Computed values

crystal & symmetry & case & theory & volume [Å³ per atom] & measured \\
\hline
Rb$_{4}$Sr$_{2}$TiAs$_{4}$ & Cc, No. 9 & - & r2SCAN+rVV10 & 33.6 & - \\
Ba$_{3}$ZnIn$_{3}$ & C2/m, No. 12 & - & r²SCAN & 36.1 & - \\
ordered Mg$_{0.375}$Zn$_{0.625}$O & P3m1, No. 156 & - & HSE & 11.9 & - \\
cubic Sc$_{3}$In & - & - & r²SCAN & 23.2 & Sc3In (P63/mmc): volume 23.13 Å³/atom (diffraction) \\
rhombohedral Sb$_{2}$Se$_{3}$ & R$\bar{3}$m, No. 166 & - & r2SCAN+rVV10 & 27.2 & Sb2Se3 (Pnma): volume 27.09 Å³/atom (diffraction) \\
Rb3AgCu2Cl8 & P-3m1 & - & r2SCAN+rVV10 & 27.2 & - \\
ordered InP$_{0.4}$As$_{0.2}$Sb$_{0.4}$ & R3m, No. 160 & - & GGA-PBEsol & 29.5 & - \\
CaMnF$_{6}$ & R$\bar{3}$, No. 148 & +1% (0001) biaxial strain & r²SCAN & 14.0 & - \\
Fe$_{4}$NiIn$_{2}$ & C2/m, No. 12 & - & r²SCAN & 14.0 & - \\
orthorhombic tridymite (SiO$_{2}$) & C222$_{1}$, No. 20 & - & HSE & 15.6 & volume 15.08 Å³/atom (diffraction) \\
V$_{11}$Mn$_{8}$Al$_{5}$ & Cmmm, No. 65 & - & r²SCAN & 13.8 & - \\
pyrite-type MnS$_{2}$ & - & - & GGA-PBEsol & 13.4 & volume 18.76 Å³/atom (diffraction) \\
Sr2AmO4 & Pbam & - & r²SCAN & 16.1 & - \\
cubic Laves phase ZrCr$_{2}$ & - & - & HSEsol & 17.3 & volume 15.65 Å³/atom (diffraction) \\
Tl$_{2}$Mn$_{2}$Cl$_{7}$ & C2/m, No. 12 & - & r2SCAN+U+rVV10 & 25.1 & - \\
Al4PAs2Sb & R3m & +2% uniaxial strain along [0001] & DFT-LDA & 23.6 & - \\
Au4ZrO4 & P21 & - & r²SCAN & 14.6 & - \\
BiGaAs$_{2}$ & R3m, No. 160 & - & rev-vdW-DF2 & 25.9 & - \\
AgSc$_{2}$AsSe$_{2}$ & I$\bar{4}$m2, No. 119 & - & DFT-LDA & 26.0 & - \\
Na$_{2}$MgUSe$_{4}$ & P2/m, No. 10 & - & r2SCAN+rVV10 & 24.3 & - \\
ordered Zn$_{0.375}$Hg$_{0.625}$S & Pm, No. 6 & - & Stillinger-Weber (force field) & 23.0 & - \\
In$_{9}$SnBi$_{2}$ & P4/mmm, No. 123 & - & GGA-PBEsol & 26.8 & - \\
ZrSnO$_{4}$ & I$\bar{4}$m2, No. 119 & - & GGA-PBEsol & 14.1 & - \\
Zr4TiZn & P4/mmm & - & r²SCAN & 20.9 & - \\